Crystal, Symmetry, Case, Method, Remark, Result, experiment
Na2Pt4SeS5, Cm, -, PET-OMat-S (machine-learned potential), without LO-TO splitting, top optical phonon 340 cm⁻¹, -
"tetragonal InGaSb2(100) [zincblende (110)] with a cubic InSb(110) overlayer, coincidence cell 3", -, -, r2SCAN+rVV10, -, work of separation 0.69 J/m²; shortest distance across 2.62 Å; interface dipole -0.13 eV, -
monoclinic HfO2, -, nearest-neighbor Mg_Hf–S_O pair, DFT-r2SCAN, Mg_Hf–S_O(+6) may not be converged; the host may rearrange around S_O(+6); S_O(+6) may not be converged, binding energy (positive if they attract) (Mg_Hf(0) + S_O(+6) → Mg_Hf–S_O(+6)) 3.51 eV, -
ScNi, Pm-3m, -, HISS, -, calculated band gap 0.00 eV, -
vacancy-ordered double perovskite K2SnCl6, Fm-3m, -, r2SCAN+rVV10, -, volume 26.8 Å³ per atom, volume = 27.64 Å³/atom (diffraction)
Eu, Im-3m, -, r2SCAN+rVV10, "in the listed cell's axes, as a mean over any domains of the calculated Cmme structure", elastic constant C11 22.6 GPa; elastic constant C12 13.0 GPa; elastic constant C13 13.0 GPa; elastic constant C33 22.6 GPa; elastic constant C44 17.1 GPa; elastic constant C66 17.1 GPa, -
K2NaUBr6, P21/c, -, r2SCAN+U, -, energy of formation -1.90 eV per atom, -
Pt2As2O7, Fd-3m, -, DFT-r2SCAN, -, energy above hull 286 meV/atom; cohesive energy 4.03 eV/atom; density 8.67 g/cm³; formation energy with spin-orbit coupling -0.678 eV/atom, -
ZnSnSbAs, Cc, "point defect O_Sb, in the growth regime where the defect forms most readily", r2SCAN+rVV10 with HSE06 band edges, -, formation energy with Fermi level at valence band top (charge +1) 2.08 eV; formation energy with Fermi level at valence band top (charge 0) 2.32 eV; formation energy with Fermi level at valence band top (charge -1) 2.35 eV; formation energy with Fermi level at valence band top (charge -2) 3.14 eV; formation energy with Fermi level at valence band top (charge -3) 3.97 eV, -
Cs2SnTe4, Pnma, -, r2SCAN+rVV10, -, electron mass (along b) 0.61 m_e; electron mass (along a) 0.65 m_e; electron mass (along c) 0.88 m_e, -
MgAu3Ga2(0001) surface, P-3m1, -, DFT-r2SCAN, -, surface energy 0.37 J/m², -
CsLiSO4, Pnma, -, DFT-r2SCAN, has imaginary modes, most imaginary phonon frequency -40 cm-1; highest phonon frequency 1225 cm-1; highest longitudinal phonon frequency at gamma 1225 cm-1, -
MgNi2Sn2(010) surface, Pmmn, terminated by MgNi2Sn2 over MgNi2Sn2, DFT-r2SCAN, -, tensile surface stress averaged over directions 1.7 N/m, -
Sr3Au, Cmcm, -, r2SCAN+rVV10, -, calculated layer band gap 0.00 eV, -
Y4Ge3S12, R3c, -, DFT-r2SCAN, -, bulk over shear modulus 3.52; longitudinal sound speed 4.50 km/s; transverse sound speed 2.04 km/s; mean sound speed 2.30 km/s; Debye temperature 246 K; minimum lattice thermal conductivity 0.61 W/(m K), -
ordered Mg0.875Cd0.0625Zn0.0625O, P4/mmm, "neutral point defect V_O, 1a site (0, 0, 0), O-rich conditions", DFT-r2SCAN, -, unrelaxed formation energy 5.55 eV; change of net moment 0.0 μB, -